DFT results

InAl₃As₄ (P4̄3m) by GW (G0W0 from PBE) -> calculated direct band gap 2.080 eV
PbSi₇C₈ (P3m1) by PBE (remark: doubtful: the gap is so narrow that the bands may be crossed or inverted) -> calculated direct band gap 0.774 eV
burnt lime (CaO) by GW (G0W0 from PBE) -> calculated direct band gap 6.389 eV; vs expt.: smallest direct gap = 7.08 eV (assigned to Γ though others put the least direct gap at X, at an unstated temperature)
double perovskite barium yttrium niobate, +0.5% biaxial strain in the (111) plane by PBE -> calculated direct band gap 2.982 eV; vs expt.: unstrained Ba2YNbO6 (Fm-3m): band gap = 3.8 eV (powder, diffuse reflectance)
zinc-blende BP (F-43m), -1.5% uniaxial strain along [110], other dimensions held by MS2 -> calculated direct band gap 3.997 eV; vs expt.: BP (F-43m): smallest direct gap = 4.25 eV (film, photo- and electroreflectance)
BaSr₂Ti₃O₉ (Cmmm) by LDA -> calculated direct band gap 1.963 eV
AlH3 (R-3c), +0.75% biaxial strain in the (0001) plane by GW (G0W0 from PBE) -> calculated direct band gap 4.691 eV; vs expt.: unstrained AlH3 (R-3c): optical gap = 3.72 eV (powder, UV-vis diffuse reflectance absorption edge)
GaAlN₂ (Pmc2₁) by r²SCAN+D3(BJ) -> calculated direct band gap 3.670 eV